First-principles data

At the r2SCAN+D4 level, Li2ZnSiS4 (space group Pmn2_1, #31) (remark: doubtful: it includes the strain energy of another functional's geometry) shows a formation enthalpy of -1.23 eV/atom.
According to r2SCAN, ZrPtAu (space group Cmcm, #63) (remark: metallic, and in good metals electrons carry most of the heat) has a B/G ratio of 2.64, a longitudinal acoustic velocity of 4.29 km s⁻¹, a shear-wave speed c_s of 2.15 km s⁻¹, a mean sound velocity v_m of 2.41 km s⁻¹, a Debye temperature of 274 K and a minimum lattice thermal conductivity κ_min of 0.69 W m-1 K-1.
At the r2SCAN level, LaPd7 (space group Fm-3m, #225) shows a lightness in the CIE L*a*b* color space of 73, an a* (CIELAB colour) of 0.00, a color parameter b* of 3 and a C* value in CIELAB color space of 3.
At the r2SCAN with HSE06's shift level, amorphous Sn30Ga27Zn23In20 oxide (remark: a learned potential made the glass) shows a refractive index at 633 nm of 2.021.
According to r2SCAN+rVV10 shifted to the HSE06 gap, Nb3PoBr7 (space group P3m1, #156) has a zero-frequency electronic refractive index of 2.69, an ε_∞ of 7.23, a refractive index at 589 nm of 2.92, a long-wavelength Δn of 0.230, a birefringence at a wavelength of 589 nm of 0.443 and a direct absorption onset at α = 1 μm⁻¹ of 1.43 eV.
According to r2SCAN, CuAgAl (space group I4mm, #107) has an electric field gradient V_zz at Cu of -0.87 ×10²¹ V/m², an EFG asymmetry parameter η at the Cu site of 0.00, a size of the Cu NMR quadrupolar coupling C_Q of 4.60 MHz, a highest nuclear quadrupole resonance frequency of copper of 2.30 MHz, an electric field gradient V_zz at Ag of -3.27 ×10²¹ V/m² and an EFG asymmetry parameter η at the Ag site of 0.00.
According to r2SCAN-L, CaLuTeSe (space group R3m) (remark: doubtful: it includes the strain energy of another functional's geometry) has a formation enthalpy of -1.70 eV/atom.
At the r2SCAN level, HP2-SiS2 (space group P2_1/c, #14) shows a V/N of 22.7 Å3/atom. As measured, SiS2 (I-42d) has a volume of 21.34 Å³/atom (diffraction).
According to r2SCAN, α′-AlH3 has an E_above_hull of 0.0 meV/atom, a cohesive energy (E_coh) of 2.71 eV/atom and a ρ_calc of 1.28 g/cm^3. Measurements on AlH3 (R-3c) find a cohesive energy of 2.67 eV per atom and a density of 1.48 g/cm³.
At the r2SCAN+rVV10 level, NaBrO2·3H2O (space group P-1, #2) shows a Na-projected ⟨ω_ph⟩ of 200 cm⁻¹, a H-projected ⟨ω_ph⟩ of 1697 cm⁻¹, a Br-projected ⟨ω_ph⟩ of 147 cm⁻¹ and an O-projected ⟨ω_ph⟩ of 363 cm⁻¹.
According to HSE06, CsMgBiBr6 (space group P312, #149) has a calculated lowest direct bandgap of 4.437 eV.
According to r2SCAN, SrZn2Ga2 (space group I4/mmm) has an electric field gradient V_zz at Sr of 2.58 ×10²¹ V/m², an EFG asymmetry parameter η at the Sr site of 0.00, a size of the Sr NMR quadrupolar coupling C_Q of 19.0 MHz, a highest nuclear quadrupole resonance frequency of strontium of 3.17 MHz, an electric field gradient V_zz at Zn of -1.47 ×10²¹ V/m² and an EFG asymmetry parameter η at the Zn site of 0.00.
According to r2SCAN, P in place of Si at the interface of IrSi(001) on Si(111) (0.65×10¹⁴ per cm²) (remark: an idealized interface; this method failed its lab check) has an n-SBH shift relative to the undoped interface of -0.25 eV.
At the r2SCAN level, apatite-type Pb5(PO4)3Br shows an electron effective mass m* of 0.63 m_e.
At the r2SCAN+rVV10 level, the (31-5) surface of TlVCl6 (space group C2/c) shows a surface energy γ of 0.22 J m-2.
At the PBEsol level, WTi4C5 (space group I4/m) shows a min. optical phonon freq. at Γ (imag. as negative) of 194.7 cm⁻¹, a basal-plane ρ_e-ph at 300 K of 21.72 micro-ohm cm, a c-axis ρ_e-ph at 300 K of 20.01 micro-ohm cm, an electron-phonon coupling constant λ of 0.452 and an electron mean free path at 300 K of 6.691 nm.